Compound, Space group, System, Method, Remark, Result, observed
YAgW2O8, P2/c, at 300 K, DFT (r2SCAN), -, κph 1.1 W m⁻¹ K⁻¹; lattice thermal conductivity κl in the absence of isotopic disorder 1.1 W m⁻¹ K⁻¹; κL at 100 nm grain size 1.1 W m⁻¹ K⁻¹; thermal diffusivity of the lattice 0.46 mm²/s; constant-volume heat capacity 2.47 MJ/(m³ K); heat-capacity-weighted anharmonic linewidth-to-frequency ratio in percent 6.5, -
orthorhombic Ba₄AlSbO₈, "Cmmm, no. 65", for T = 600 K, DFT (r2SCAN), -, κ_lat (a axis) 2.7 W m⁻¹ K⁻¹; phonon thermal conductivity along b 2.2 W m⁻¹ K⁻¹; lattice thermal conductivity along the c axis 2.7 W m⁻¹ K⁻¹, -
Zn2Ti3O8, P4332, at 600 K, DFT (r2SCAN), -, κph 4.1 W m⁻¹ K⁻¹; lattice thermal conductivity κl in the absence of isotopic disorder 4.1 W m⁻¹ K⁻¹; κL at 100 nm grain size 2.7 W m⁻¹ K⁻¹; thermal diffusivity of the lattice 1.2 mm²/s; constant-volume heat capacity 3.37 MJ/(m³ K); heat-capacity-weighted anharmonic linewidth-to-frequency ratio in percent 6.0, -
Mg3BN3, P4/mmm, at 300 K, DFT (r2SCAN), -, κ_lat (a axis) 18 W m⁻¹ K⁻¹; phonon thermal conductivity along b 18 W m⁻¹ K⁻¹; lattice thermal conductivity along the c axis 11 W m⁻¹ K⁻¹, -
tetragonal GdVO₄, "P4/nbm, no. 125", for T = 300 K, DFT (r2SCAN), -, κph 6.6 W m⁻¹ K⁻¹; lattice thermal conductivity κl in the absence of isotopic disorder 6.6 W m⁻¹ K⁻¹; κL at 100 nm grain size 4.7 W m⁻¹ K⁻¹; thermal diffusivity of the lattice 2.6 mm²/s; constant-volume heat capacity 2.57 MJ/(m³ K); heat-capacity-weighted anharmonic linewidth-to-frequency ratio in percent 2.3, "GdVO4 (I41/amd): thermal conductivity 8.5 W/(m K) (in the basal plane, 295 K, quasi-one-dimensional flash method)"
rhombohedral ZnGa₄As₄S, "R3m, no. 160", for T = 600 K, DFT (r2SCAN), -, κph 9.2 W m⁻¹ K⁻¹; lattice thermal conductivity κl in the absence of isotopic disorder 9.3 W m⁻¹ K⁻¹; κL at 100 nm grain size 5.0 W m⁻¹ K⁻¹; thermal diffusivity of the lattice 5.0 mm²/s; constant-volume heat capacity 1.83 MJ/(m³ K); heat-capacity-weighted anharmonic linewidth-to-frequency ratio in percent 2.3, -
I-Cu₂WS₄, -, for T = 600 K, r2SCAN+rVV10, -, κ_lat (a axis) 4.4 W m⁻¹ K⁻¹; phonon thermal conductivity along b 4.4 W m⁻¹ K⁻¹; lattice thermal conductivity along the c axis 0.80 W m⁻¹ K⁻¹, -
orthorhombic MgMn₂V₂O₈, "Amm2, no. 38", for T = 600 K, r2SCAN+U, -, κ_lat (a axis) 1.8 W m⁻¹ K⁻¹; phonon thermal conductivity along b 2.0 W m⁻¹ K⁻¹; lattice thermal conductivity along the c axis 1.8 W m⁻¹ K⁻¹, -
BaCa2Si3O9, P-1, at 600 K, DFT (r2SCAN), -, κ_lat (a axis) 1.7 W m⁻¹ K⁻¹; phonon thermal conductivity along b 1.4 W m⁻¹ K⁻¹; lattice thermal conductivity along the c axis 1.4 W m⁻¹ K⁻¹, -
hexagonal CsNdS₂, "P6₃/mmc, no. 194", for T = 300 K, r2SCAN+rVV10, -, κ_lat (a axis) 4.1 W m⁻¹ K⁻¹; phonon thermal conductivity along b 4.1 W m⁻¹ K⁻¹; lattice thermal conductivity along the c axis 2.3 W m⁻¹ K⁻¹, -
monoclinic CuBSe₂, "C2/m, no. 12", for T = 600 K, DFT (r2SCAN), "metallic, and in good metals electrons carry most of the heat; the lattice part leaves out scattering by electrons, so may be too high", κph 1.0 W m⁻¹ K⁻¹; κL at 100 nm grain size 0.92 W m⁻¹ K⁻¹; thermal diffusivity of the lattice 0.48 mm²/s; constant-volume heat capacity 2.12 MJ/(m³ K); heat-capacity-weighted anharmonic linewidth-to-frequency ratio in percent 7.9, -
cubic FeF₃, "Fd3̄m, no. 227", for T = 300 K, r2SCAN+U, -, κph 5.1 W m⁻¹ K⁻¹; lattice thermal conductivity κl in the absence of isotopic disorder 5.1 W m⁻¹ K⁻¹; κL at 100 nm grain size 3.6 W m⁻¹ K⁻¹; thermal diffusivity of the lattice 2.6 mm²/s; constant-volume heat capacity 1.97 MJ/(m³ K); heat-capacity-weighted anharmonic linewidth-to-frequency ratio in percent 2.7, -
tetragonal LaVO₄, "I4₁/a, no. 88", for T = 600 K, DFT (r2SCAN), -, κph 2.7 W m⁻¹ K⁻¹; lattice thermal conductivity κl in the absence of isotopic disorder 2.7 W m⁻¹ K⁻¹; κL at 100 nm grain size 2.4 W m⁻¹ K⁻¹; thermal diffusivity of the lattice 0.97 mm²/s; constant-volume heat capacity 2.82 MJ/(m³ K); heat-capacity-weighted anharmonic linewidth-to-frequency ratio in percent 3.8, -
ZnAu2F8, P21/c, at 300 K, DFT (r2SCAN), -, κ_lat (a axis) 1.8 W m⁻¹ K⁻¹; phonon thermal conductivity along b 0.70 W m⁻¹ K⁻¹; lattice thermal conductivity along the c axis 1.4 W m⁻¹ K⁻¹, -
triclinic Sr₂V₂O₇, -, for T = 300 K, DFT (r2SCAN), -, κph 1.1 W m⁻¹ K⁻¹; lattice thermal conductivity κl in the absence of isotopic disorder 1.1 W m⁻¹ K⁻¹; κL at 100 nm grain size 1.0 W m⁻¹ K⁻¹; thermal diffusivity of the lattice 0.50 mm²/s; constant-volume heat capacity 2.15 MJ/(m³ K); heat-capacity-weighted anharmonic linewidth-to-frequency ratio in percent 3.9, -
YAuSe2, Pmn21, at 300 K, r2SCAN+rVV10, -, κph 0.89 W m⁻¹ K⁻¹; lattice thermal conductivity κl in the absence of isotopic disorder 0.89 W m⁻¹ K⁻¹; κL at 100 nm grain size 0.79 W m⁻¹ K⁻¹; thermal diffusivity of the lattice 0.56 mm²/s; constant-volume heat capacity 1.60 MJ/(m³ K); heat-capacity-weighted anharmonic linewidth-to-frequency ratio in percent 4.7, -
orthorhombic Ga₂Te₅, "Cmc2₁, no. 36", for T = 300 K, r2SCAN+rVV10, -, κph 2.6 W m⁻¹ K⁻¹; lattice thermal conductivity κl in the absence of isotopic disorder 2.6 W m⁻¹ K⁻¹; κL at 100 nm grain size 1.9 W m⁻¹ K⁻¹; thermal diffusivity of the lattice 2.1 mm²/s; constant-volume heat capacity 1.24 MJ/(m³ K); heat-capacity-weighted anharmonic linewidth-to-frequency ratio in percent 1.5, -
monoclinic Ba₂InBiO, "P2₁/m, no. 11", for T = 300 K, r2SCAN+rVV10, -, κph 1.9 W m⁻¹ K⁻¹; lattice thermal conductivity κl in the absence of isotopic disorder 1.9 W m⁻¹ K⁻¹; κL at 100 nm grain size 1.3 W m⁻¹ K⁻¹; thermal diffusivity of the lattice 1.6 mm²/s; constant-volume heat capacity 1.20 MJ/(m³ K); heat-capacity-weighted anharmonic linewidth-to-frequency ratio in percent 1.7, -
orthorhombic NdYbS₃, "Cmcm, no. 63", for T = 300 K, DFT (r2SCAN), -, κph 2.6 W m⁻¹ K⁻¹; lattice thermal conductivity κl in the absence of isotopic disorder 2.7 W m⁻¹ K⁻¹; κL at 100 nm grain size 1.9 W m⁻¹ K⁻¹; thermal diffusivity of the lattice 1.6 mm²/s; constant-volume heat capacity 1.66 MJ/(m³ K); heat-capacity-weighted anharmonic linewidth-to-frequency ratio in percent 1.9, -
Ru2TiGe, Fm-3m, at 300 K, DFT (r2SCAN), -, κph 26 W m⁻¹ K⁻¹; lattice thermal conductivity κl in the absence of isotopic disorder 34 W m⁻¹ K⁻¹; κL at 100 nm grain size 19 W m⁻¹ K⁻¹; thermal diffusivity of the lattice 9.5 mm²/s; constant-volume heat capacity 2.76 MJ/(m³ K); heat-capacity-weighted anharmonic linewidth-to-frequency ratio in percent 0.28, "thermal conductivity 11.2 W/(m K) (polycrystal, 300 K, less the electrons' part, PPMS thermal transport)"
rhombohedral MnIn₄SnS₈, "R3m, no. 160", for T = 300 K, DFT (r2SCAN), "metallic, and in good metals electrons carry most of the heat; the lattice part leaves out scattering by electrons, so may be too high", κ_lat (a axis) 2.3 W m⁻¹ K⁻¹; phonon thermal conductivity along b 2.3 W m⁻¹ K⁻¹; lattice thermal conductivity along the c axis 1.9 W m⁻¹ K⁻¹, -
rhombohedral Ba₃MnUS₆, "R3̄c, no. 167", for T = 600 K, r2SCAN+rVV10, -, κ_lat (a axis) 0.95 W m⁻¹ K⁻¹; phonon thermal conductivity along b 0.95 W m⁻¹ K⁻¹; lattice thermal conductivity along the c axis 1.3 W m⁻¹ K⁻¹, -
Ca5MnS6, C2/m, at 300 K, DFT (r2SCAN), -, κ_lat (a axis) 3.7 W m⁻¹ K⁻¹; phonon thermal conductivity along b 3.4 W m⁻¹ K⁻¹; lattice thermal conductivity along the c axis 3.7 W m⁻¹ K⁻¹, -
Ba2MgSbAs, Cmc21, at 300 K, r2SCAN+rVV10, -, κph 1.4 W m⁻¹ K⁻¹; lattice thermal conductivity κl in the absence of isotopic disorder 1.4 W m⁻¹ K⁻¹; κL at 100 nm grain size 0.97 W m⁻¹ K⁻¹; thermal diffusivity of the lattice 1.2 mm²/s; constant-volume heat capacity 1.15 MJ/(m³ K); heat-capacity-weighted anharmonic linewidth-to-frequency ratio in percent 2.7, -